Laboratory data

## C6H11AuCl3F2P (C2/m, 96 atoms per cell, 178 K, diffraction)
Measured results
unit cell volume: 1220 Å³

## CaCO3 (calcite, R-3c, hexagonal axes, 30 atoms per cell, 299 K, X-ray powder diffraction)
Measured results
unit cell volume: 367.8 Å³

## FeAl2O4 (spinel, Fd-3m, Z = 8)
Measured results
unit cell volume: 539.4 Å³

## H11C3IN2 (P21/c, 68 atoms per cell, 100 K, diffraction)
Measured results
unit cell volume: 717.2 Å³

## DyMnO3 (hexagonal, P63cm, Z = 6)
Measured results
unit cell volume: 379 Å³

## Na3SbS3 (P213, 28 atoms per cell, single crystal, 123 K, single-crystal X-ray diffraction)
Measured results
unit cell volume: 645.4 Å³

## Sr2Mn3P4H2O16 (P21/c, Z = 2, 296 K, diffraction)
Measured results
unit cell volume: 649.9 Å³

## MgB2 (hexagonal, P6/mmm, P6/mmm, 3 atoms per cell, powder, 300 K, diffraction)
Measured results
unit cell volume: 29.04 Å³

## Ba3CaTa2O9 (P-3m1, Z = 1, powder, time-of-flight neutron diffraction)
Measured results
unit cell volume: 219.5 Å³

## NiH (β, fcc, Fm-3m, 8 atoms per cell)
Measured results
unit cell volume: 51.69 Å³

## Ba (cI2, Im-3m, 2 atoms per cell)
Measured results
unit cell volume: 126.9 Å³

## BeSiN2 (Pna21, Z = 4, diffraction)
Measured results
unit cell volume: 133.7 Å³

## LaCrO3 (Pnma, Z = 4, 298 K, diffraction)
Measured results
unit cell volume: 234.2 Å³

## HfOsP (P-62m, 9 atoms per cell, powder X-ray diffraction)
Measured results
unit cell volume: 135.2 Å³

## La6OsI10 (P-1, 17 atoms per cell, 293 K, diffraction)
Measured results
unit cell volume: 703.4 Å³

## Cs2Mg2W3O12 (P213, Z = 4, 296 K, diffraction)
Measured results
unit cell volume: 1287 Å³